According to r²SCAN+DMFT on the frontier bands at 600 K with U = 3.8 eV and J = 0.4 eV, paramagnetic, MgMo2O4 (space group Fd-3m) (u: 3.8, j: 0.4, bands: r2scan, kelvin: 600) has a paramagnet's gap by DMFT on the frontier bands of 1.93 eV and a paramagnet's lasting local moment along one axis by DMFT on the frontier bands of 2.9 μB.

At the r²SCAN+rVV10 level, Ba2LaPt (space group P4/nmm) shows a volume of 44.9 Å³ per atom.

At the RPA@r²SCAN level, TaNbMo2 (space group F-43m) shows an energy of formation of -0.08 eV per atom.

According to r²SCAN, Ru2Zn6Ge (space group C2/m) has an absorption of a small sphere in water (400 to 700 nm) of 13 μm²/μm³ and an absorption of a small sphere in water (700 to 1350 nm) of 5.6 μm²/μm³.

At the r²SCAN level, MgAlSi (space group P4/nmm) shows a wavelength (dip in reflectance) of 590 nm and a reflectance (dip in reflectance) of 30 %.

According to r²SCAN with HSE06 band edges, a substitutional P impurity at the N site in calcium cyanamide (CaCN2) (space group R-3m) (remark: further charges may be stable) has a zero phonon line (electron capture at charge +1) of 3.93 eV, a relaxation energy (electron capture at charge +1) of 0.67 eV, a mean phonon energy (electron capture at charge +1) of 86 meV, a lower bound on the Huang Rhys factor (electron capture at charge +1) of 7.8, a classical barrier to nonradiative capture (electron capture at charge +1) of 3.96 eV and an emission peak if radiative (electron capture at charge +1) of 3.26 eV.

At the Boltzmann equation in PET-MAD, on a structure that the potential relaxed and DFT didn't level, Au3GaO6 (space group C2/m) (temperature: 300) shows a share of the lattice thermal conductivity that is tunnelling between modes at 300 K by the Boltzmann equation in a learned potential of 1.56 %, a share of the heat-carrying phonons' scattering that is by four-phonon collisions at 300 K by the Boltzmann equation in a learned potential of 7.1 %, a free path beyond which half of the heat is carried at 300 K by the Boltzmann equation in a learned potential of 47.2 nm, a lattice thermal conductivity along a at 300 K by the Boltzmann equation in a learned potential of 15.24 W/(m K), a lattice thermal conductivity along b at 300 K by the Boltzmann equation in a learned potential of 16.75 W/(m K) and a lattice thermal conductivity along c at 300 K by the Boltzmann equation in a learned potential of 12.14 W/(m K).

At the r²SCAN level, MgRh6SiP3 (space group P-6m2) shows a states at the Fermi level per eV per atom of its element (Rh 4d) of 0.51, a states at the Fermi level per eV per atom of its element (Si 3p) of 0.14 and a states at the Fermi level per eV per atom of its element (P 3p) of 0.28.

According to r²SCAN+D4, a neutral vacancy on the O sublattice (4-fold site) in Sr2InSbO6 (space group C2/m) (30-atom cell, from the pure elements) (remark: doubtful: it includes the strain energy of another functional's geometry) has a defect formation energy of 4.23 eV.

According to r²SCAN, E-type Ho2Si2O7 (space group Pnma) has a mean phonon frequency (Ho) of 134 cm-1, a mean phonon frequency (Si) of 597 cm-1 and a mean phonon frequency (O) of 494 cm-1.

At the r²SCAN level, Hf6RuAs2 (space group P-62m) shows a volume of 19.2 Å³ per atom.

At the r²SCAN level, BaSi2O2N2 (space group Cmc21) (remark: elastically unstable) shows an elastic constant (C44) of 109 GPa, an elastic constant (C55) of 66.2 GPa and an elastic constant (C66) of -2.9 GPa.

At the SOGGA level, Ba2LuRuO6 (space group Fm-3m) (started as R-3) (remark: not the ground state) shows a largest spin moment on one atom of 1.835 μB and an energy relative to the Fm-3m structure of 0.00 meV/atom. As measured, Ba2LuRuO6 (Fm-3m) has an ordered moment of 2.06 μB (powder, for Ru, neutron diffraction).

According to r²SCAN+rVV10, Rb2Pm2HfSe6 (space group C2/m) has an energy of formation of -1.88 eV per atom.

At the r²SCAN level, Pt2ZrGa (space group P63/mmc) shows an electrons per atom (filled shells, Pt 5d) of 8.9, a band centre from the Fermi level (filled shells, Pt 5d) of -3.84 eV, an electrons per atom (filled shells, Zr 4d) of 2.8, a band centre from the Fermi level (filled shells, Zr 4d) of -2.81 eV, an electrons per atom (filled shells, Ga 4s) of 1.2 and a band centre from the Fermi level (filled shells, Ga 4s) of -7.23 eV.

According to r²SCAN, ordered Ba0.1875Ca0.8125 (space group P-6m2) has a volume of 47.6 Å³ per atom.

According to HSE, NiBiSb (space group Pmn21) has a calculated band gap with spin-orbit coupling of 0.00 eV.

According to r²SCAN, Cu3ZnV4O14 (space group P1) has a mean electron mass of 3.50 electron masses.

According to r²SCAN+U, CsKPuBr6 (space group Cc) has an other spins edge below the valence band top of 0.14 eV and an other spins edge above the conduction band bottom of 1.19 eV.

According to r²SCAN, RhPd (space group I41/amd) (+2% uniaxial strain along [001]) has a lattice constant a of 3.829 Å, a lattice constant c of 7.867 Å, a density of 12.05 g/cm³, a mean distance to the nearest neighbour of 2.708 Å, a shortest distance from Pd to its first shell of neighbours of 2.708 Å and a longest distance from Pd to its first shell of neighbours of 2.745 Å.

According to Boltzmann equation in r²SCAN, ZnGaON (space group P3m1) (temperature: 300, grain: 20) has a mean lattice thermal conductivity at 300 K by the Boltzmann equation in r2SCAN of 69.54 W/(m K), a lattice thermal conductivity in its worst direction at 300 K by the Boltzmann equation in r2SCAN of 61.97 W/(m K), a ratio of the best direction's lattice thermal conductivity to the worst's at 300 K by the Boltzmann equation in r2SCAN of 1.18, a mean width of the phonons, as a share of their frequency, at 300 K by the Boltzmann equation in r2SCAN of 0.74 %, a share of the lattice thermal conductivity that is tunnelling between modes at 300 K by the Boltzmann equation in r2SCAN of 0.09 % and a mean lattice thermal conductivity in r2SCAN at 300 K in grains of 20 nm of 10.9 W/(m K).

According to r²SCAN, Sc12Cu5In (space group Immm) has a permittivity at 633 nm (ε1) of -6.0 and a permittivity at 633 nm (ε2) of 15.

At the r²SCAN level, the 237Np Mössbauer spectrum of BaAc2NpN5 (space group Immm) shows an isomer shift against NpAl2 (Np) of -71 mm/s.

At the HSE level, Li3NbS2Se2 (space group Cc) (remark: doubtful: a label or description may not fit the structure that was computed) shows an energy relative to the Cmm2 order of 0.925 meV/atom.